Calculated properties

crystal, space group, case, method, remark, result, measured
Ba6Au3In, P21/m, -, DFT-r2SCAN, -, density of states at the Fermi energy 0.75 per eV per atom, -
tetragonal Zn5O10P2, "I-42d, no. 122", -, r2SCAN+rVV10, -, D_calc 4.28 g/cm3; energy above the lowest-energy combination of other phases 62 meV per atom; cohesive energy per atom 4.55 eV/atom, -
InGa2AlAs4, Amm2, -1% uniaxial strain along [100], DFT-r2SCAN, -, frequency of the lowest Γ-point optical mode (negative values denote imaginary frequencies) 49.73 cm-1, -
triclinic C11H9CuIN3O, "P-1, no. 2", -, r2SCAN+rVV10, -, mean Bader effective charge QB of Cu 0.54 e; mean Bader effective charge QB of C 0.25 e; mean Bader effective charge QB of O -0.77 e; mean Bader effective charge QB of N -1.08 e; mean Bader effective charge QB of H 0.14 e; mean Bader effective charge QB of I -0.52 e, -
TiC on In2AsP(001), -, -, DFT-r2SCAN, -, energy per unit interface area 0.79 J m⁻², -
tetragonal In3CuAs2S2, "P-4m2, no. 115", cell parameters taken from CuIn3P2S2, SevenNet-l3i5 (machine-learned potential), without LO-TO splitting, maximum zone-center phonon frequency (no LO-TO splitting) 288 cm-1, -
monoclinic ZrNa2K2S3Se, "Cm, no. 8", -, DFT-PBEsol, -, Debye temperature ΘD from the average sound velocity 153.7 K, -
cubic Au3La3Sb4, "I-43d, no. 220", "temperature: 900, carriers: holes, doping: 19", r2SCAN's bands with HSE06's correction to the gap (with spin-orbit coupling), -, calculated band gap in the presence of spin-orbit coupling 0.79 eV, "Au3La3Sb4 (I-43d): band gap 0.15 eV (polycrystal, optical reflectivity)"
Ba2(BO3)Br, P-3m1, "B vacancy, in the growth that favours it most", r2SCAN with HSE06 band edges, -, defect formation energy of the +2 charge state for EF at the valence band edge 0.25 eV; defect formation energy of the +1 charge state for EF at the valence band edge 0.86 eV; defect formation energy of the 0 charge state for EF at the valence band edge 3.07 eV; defect formation energy of the -1 charge state for EF at the valence band edge 5.30 eV; defect formation energy of the -2 charge state for EF at the valence band edge 8.43 eV; defect formation energy of the -3 charge state for EF at the valence band edge 11.66 eV, -
trigonal AlCo2Ge2, "P-3m1, no. 164", under biaxial strain of -2% in the (0001) plane, DFT-r2SCAN, -, frequency of the lowest Γ-point optical mode (negative values denote imaginary frequencies) 156.7 cm-1, -
Sr5Sn2P6, Pbam, holes, HSE06 + spin-orbit coupling, -, Seebeck coefficient α for a doping density of 1e+18/cm³ at 300 K 557 μV/K; Seebeck coefficient α for a doping density of 1e+19/cm³ at 300 K 359 μV/K; Seebeck coefficient α for a doping density of 1e+20/cm³ at 300 K 164 μV/K; Seebeck coefficient α for a doping density of 1e+21/cm³ at 300 K 21 μV/K, -
monoclinic Na2Cs2B10O17, "C2/c, no. 15", -, DFT-r2SCAN, -, 5p-projected electron count per Cs site in the occupied bands 5.9; band center ε_5p − E_VBM of occupied Cs states -6.59 eV; 2p-projected electron count per B site in the occupied bands 1.1; band center ε_2p − E_VBM of occupied B states -5.23 eV; 2p-projected electron count per O site in the occupied bands 4.9; band center ε_2p − E_VBM of occupied O states -3.15 eV, -
tetragonal Zn3PtBa2Ge4, "P-4m2, no. 115", -, DFT-r2SCAN, -, resistivity–mean free path product along the worst axis 54.3 ×10⁻¹⁶ Ω m², -
trigonal RuTiYO6, "P312, no. 149", -, DFT-HSE06, -, calculated min. direct gap 2.71 eV; calculated band gap in the presence of spin-orbit coupling 2.67 eV, -
hexagonal Sn3PtIr2La3, "P-62m, no. 189", -, DFT-r2SCAN, -, C11 165 GPa; C12 71.7 GPa; C13 82.6 GPa; C33 178 GPa; C44 50.3 GPa, -
YSiF7, P21, -, DFT-r2SCAN, -, Froehlich coupling parameter of the electron polaron 13.3; Fröhlich coupling constant α for holes 19.0; effective longitudinal optical phonon frequency 62 meV, -
"melt-quenched amorphous In2O3–ZnO (49.3 mol% In2O3, 50.7 mol% ZnO)", -, -, r2SCAN+rVV10, a learned potential made the glass, glass-limit thermal conductivity at 300 K from Cahill's formula 0.85 W/(m K); high-temperature minimum thermal conductivity (Cahill model) 0.94 W/(m K); longitudinal sound speed cL 4.76 km/s; transverse acoustic velocity 2.34 km/s, -
tetragonal AlOs2Sc3, "P4/mmm, no. 123", -, DFT-r2SCAN, -, "free-carrier plasma frequency 4.64 eV; rms electron group velocity at EF 5.58 ×10⁵ m/s; electrical resistivity times electron MFP 13.9 ×10⁻¹⁶ Ω m²; ωp,min 3.18 eV; plasma frequency along the direction where it is highest 5.22 eV; ρλ product along the best axis 11.1 ×10⁻¹⁶ Ω m²", -
Ruddlesden-Popper TiSr2O4, "I4/mmm, no. 139", under biaxial strain of +1% in the (110) plane, PET-OMAD-S (machine-learned potential), -, strain energy 2.177 meV per atom; average in-plane stress (σxx + σyy)/2 (tensile > 0) 2.548 GPa, -
Al-terminated Ti2AlN(0001) covered by Al3Sc(111), -, -, r2SCAN+rVV10, -, work of separation 2.38 J m⁻²; work of adhesion (capped at twice the metal surface energy) 2.38 J m⁻²; θc 54 degrees; metal–substrate distance 2.38 Å, -
monoclinic MnScLi2S4, "P2/m, no. 10", "Li_{Mn}^× defect, supercell size: 32 atoms", r2SCAN+rVV10, -, "near-Fermi-level density of states (DOS, window half-width ≈ 0.4 eV) 0.081 states/eV per atom; degree of spin polarisation around EF 72.89 %; net spin magnetization integrated over the cell 10 μ_B; max. atomic spin moment ms 3.824 μ_B", -
orthorhombic GaAsS3, "Cmc21, no. 36", -, rev-vdW-DF2, -, magnetization M 0.00 μB per atom, -
Ba5PuN4F2, Amm2, -, DFT-HSE06, -, calculated min. direct gap 1.85 eV, -
orthorhombic AmCu3SrRaO7, "Pmm2, no. 25", -, DFT-r2SCAN, "One compound that might be among its lowest competing phases, Ra8Sr2Cu15Am5O35 (structure by analogy, space group Pmm2, with 65 atoms in its primitive cell), went uncalculated, so the energy above the hull may be too low", convex hull distance ΔE_hull 65 meV per atom, -